Calculated properties

Crystal; Symmetry; measured; Theory; Volume [Å³/atom]
BaIrTe2; P4/nmm, #129; -; DFT (r2SCAN); 30.5
TaRh3Ge3; P1, #1; -; DFT (r2SCAN); 16.2
B1 PbS; -; volume = 25.91 Å³/atom (150 K, diffraction); hybrid DFT (HSE06); 26.5
Mg2FeMoO6; P1; -; r2SCAN+U; 10.6
Pd2V2O7; C2/c; -; DFT (r2SCAN); 15.9
MgW2Si2; P4/mbm, #127; -; SOGGA; 14.4
CaLaCu2; Amm2, #38; -; DFT (r2SCAN); 24.3
TiAt2Br; Amm2, #38; -; r2SCAN+rVV10; 35.6